Computed values

ZrCo2Si2 in I4/mmm, uniaxially strained by -3% along [100] / DFT-LDA / volume per atom: 13 Å3/atom
UO2(C2O4)·3H2O in P21/c / r2SCAN+rVV10 / volume per atom: 12 Å3/atom; vs measured: volume 12.18 Å³/atom (diffraction)
AlBP2 in P-4m2 / rMS-RPBEl / volume per atom: 16 Å3/atom
AgY3 in Pnma / r2SCAN meta-GGA / volume per atom: 29 Å3/atom
Bi2NiRuTi2 in I-42d, -0.8% biaxial strain parallel to (001) / DFT (PBEsol) / volume per atom: 19 Å3/atom
HfTaN2 in Pbcm / DFT (PBEsol) / volume per atom: 11 Å3/atom
In2AuPd in P4/mmm / HSE06 hybrid DFT / volume per atom: 19 Å3/atom
Ca3Ba3Se5S in Cm / HSE06 hybrid DFT / volume per atom: 31 Å3/atom
Co4WTi5 in P4/mmm / r2SCAN meta-GGA / volume per atom: 14 Å3/atom
orthorhombic Sb2Se3 in Pnma / PET-OMat-S+D3(BJ) (machine-learned potential) / volume per atom: 26 Å3/atom; vs measured: volume 27.09 Å³/atom (diffraction)
Al5InP3Sb3 in P3m1 / HSE06 hybrid DFT / volume per atom: 25 Å3/atom
Cr4NbSc in F-43m / r2SCAN meta-GGA / volume per atom: 15 Å3/atom